Simulation summary

| Compound | Space group | System | Theory | Remark | Result | measured |
|---|---|---|---|---|---|---|
| HgBe4S5 | I-4m2 | -3% uniaxial strain along [110] | r²SCAN | - | a 3.498 Å; lattice parameter c 26.43 Å; ρ 4.080 g/cm^3; average nearest-neighbor distance 2.154 Å; shortest Be nearest-neighbour distance 2.099 Å; maximum first-shell bond length around beryllium 2.128 Å | - |
| FeHfMnSi2 | I-4m2, tetragonal | - | PBEsol | - | a 3.695 Å; lattice parameter c 9.931 Å; ρ 8.463 g/cm^3; average nearest-neighbor distance 2.391 Å | - |
| elpasolite cesium silver antimony chloride | - | - | BLYP | - | a 11.101 Å | a = 10.701 Å (powder X-ray diffraction) |
| C2Cl4N3P | Cmcm | -2% uniaxial strain along [001] | HSE06+D3 | - | a 7.287 Å; lattice parameter b 12.91 Å; lattice parameter c 8.591 Å; ρ 1.963 g/cm^3; average nearest-neighbor distance 1.552 Å; shortest Cl nearest-neighbour distance 1.720 Å | - |
| Ni3O8SbZn2 | R-3m, rhombohedral | - | r²SCAN | not the ground state | a 5.897 Å; lattice parameter c 14.86 Å; ρ 6.196 g/cm^3; average nearest-neighbor distance 1.974 Å | - |
| B1 silver bromide | - | - | HSE06 | - | a 5.836 Å | a = 5.774 Å (fcc) |
| stannite Cu2GeTe4Zn | - | -4.5% strain applied along the [110] axis | r²SCAN | - | a 5.896 Å; lattice parameter c 12.28 Å; ρ 6.039 g/cm^3; average nearest-neighbor distance 2.562 Å; shortest Ge nearest-neighbour distance 2.623 Å; maximum first-shell bond length around germanium 2.646 Å | unstrained Cu2GeTe4Zn (I-42m): a = 5.999 Å (reported as stannite, Cu/Zn disorder likely, X-ray diffraction); unstrained Cu2GeTe4Zn (stannite, I-42m): density = 6.067 g/cm³ (300 K, X-ray) |
| VHf2TaC4 | R-3m | - | r²SCAN | - | a 3.171 Å; lattice parameter c 30.88 Å | - |
| As3Ga4InN2 | R3m, rhombohedral | - | r²SCAN | - | a 3.748 Å; lattice parameter c 46.69 Å; ρ 5.671 g/cm^3; average nearest-neighbor distance 2.220 Å | - |
| Ba3Ni2O6 | I4/mmm | - | r²SCAN | - | a 3.903 Å; lattice parameter c 21.57 Å; ρ 6.320 g/cm^3; average nearest-neighbor distance 2.158 Å | - |
| 1T-hafnium disulfide | P-3m1, trigonal | - | r2SCAN+D3(BJ) | - | a 3.629 Å; lattice parameter c 5.878 Å; ρ 6.008 g/cm^3; average nearest-neighbor distance 2.540 Å; average distance from Hf to its 6 nearest neighbors 2.540 Å | a = 3.635 Å (CdI2 type), density = 6.03 g/cm³ |
| CuAgHgSiTe4 | I-4 | - | HSE06 | - | a 6.255 Å; lattice parameter c 12.21 Å; ρ 6.331 g/cm^3; average nearest-neighbor distance 2.616 Å | - |
| zircon dysprosium vanadate | - | - | PBEsol | - | a 7.121 Å; lattice parameter c 6.229 Å; ρ 5.835 g/cm^3; average nearest-neighbor distance 1.806 Å | a = 7.135, c = 6.288 Å (diffraction) |
| SiSn | I-4m2 | Ge substituting for Sn (next to 4 Sn), 20% Ge | r²SCAN | - | a 4.181 Å; lattice parameter c 29.67 Å; mean dopant–neighbour distance over the 4 closest atoms 2.617 Å; per-atom volume change ΔV/V_0 -4.189 % | - |
| Sc4In3N7 | I4/mmm | +0.5% biaxial strain in the (001) plane | r²SCAN | - | a 3.251 Å; lattice parameter c 32.00 Å; ρ 6.109 g/cm^3; average nearest-neighbor distance 2.243 Å; shortest Sc nearest-neighbour distance 2.203 Å; maximum first-shell bond length around scandium 2.300 Å | - |
| CaCuF6 | R-3 | - | r²SCAN | doubtful: two programs disagree under PBEsol | a 5.017 Å | - |